| Formula | Symmetry | System | Method | Atomic volume [Å³/atom] | measured |
|---|---|---|---|---|---|
| orthorhombic Mg-Pd-Sn compound Mg₂PdSn | Pmmn, orthorhombic | - | DFT-r2SCAN | 18.7 | - |
| cubic potassium calcium rhodium hydride (KCaRhH₆) | F4̄3m, cubic | - | DFT-r2SCAN | 11.8 | - |
| orthorhombic lithium barium cadmium arsenide (Li₂Ba₄Cd₃As₆) | Cmcm, orthorhombic | - | r2SCAN+rVV10 | 26.7 | - |
| monoclinic BiB₃O₆ | P2₁, monoclinic | no spin | DFT-r2SCAN | 8.9 | BiB3O6 (C2): volume = 11.13 Å³/atom (diffraction) |
| hexagonal tantalum indium boride (Ta₂InB) | P6₃/mmc, hexagonal | - | DFT-r2SCAN | 16.2 | - |
| rhombohedral nickel gallium germanide (NiGaGe) | R3̄m, rhombohedral | - | DFT-r2SCAN | 14.9 | - |
| cubic Zr-Co-Ru-In compound ZrCoRuIn | F4̄3m, cubic | - | r2SCAN+rVV10 | 16.0 | - |
| orthorhombic Ta-W-Ir compound TaW₃Ir₂ | Cmmm, orthorhombic | - | optPBE-vdW | 16.1 | - |
| hexagonal zinc molybdenum nitride (ZnMoN₂) | P6₃mc, hexagonal | +1% biaxial strain in the (10-10) plane | DFT-PBEsol | 10.5 | - |
| monoclinic CaV₂(PO₄)₃ | C2, monoclinic | - | r2SCAN+U | 12.6 | - |
| rhombohedral Rb-K-Cd-Bi compound Rb₂K₂CdBi₂ | R3̄m, rhombohedral | - | GAM | 54.1 | - |
| cubic nickel sulfide (Ni₃S₄) | Fd3̄m, cubic | - | DFT-PBEsol | 14.4 | volume = 16.05 Å³/atom (diffraction) |
| monoclinic CsRbK₂Sb₂O₅ | Cm, monoclinic | - | DFT-r2SCAN | 23.4 | - |
| tetragonal Co-Ni-Cu compound CoNi₆Cu | P4/mmm, tetragonal | - | DFT-r2SCAN | 10.7 | - |
| Ti2VGe | P4/mmm | - | DFT-r2SCAN | 15.5 | - |
| monoclinic Zr-Sc-Ag-Ga compound ZrScAg₂Ga₂ | C2/m, monoclinic | - | optPBE-vdW | 18.8 | - |